Computed values

## EuPt$_{4}$In (space group #216), (110)-oriented surface, top layer EuPt$_{2}$In, then 2 Pt and, on the other side, top layer 2 Pt, then EuPt$_{2}$In
r²SCAN results
average surface energy: 1.40 J m⁻²
mean tensile surface stress averaged over in-plane directions: 2.0 N/m

## KSb (space group P21/c)
r²SCAN results
formation enthalpy: -0.58 eV per atom
expt.: formation enthalpy -82.42 kJ/mol, or -0.4271 eV/atom (298.15 K, National Bureau of Standards selected value)

## PrOs2 (space group P63/mmc)
r²SCAN results
reflectivity at 450 nm: 58 %
reflectivity at 550 nm: 61 %
reflectivity at 633 nm: 65 %
reflectivity at 650 nm: 64 %

## 57B$_{2}$O$_{3}$–31La$_{2}$O$_{3}$–12Al$_{2}$O$_{3}$ glass (mol%)
r²SCAN results
remark: a learned potential made the glass
low-frequency dielectric constant: 11.293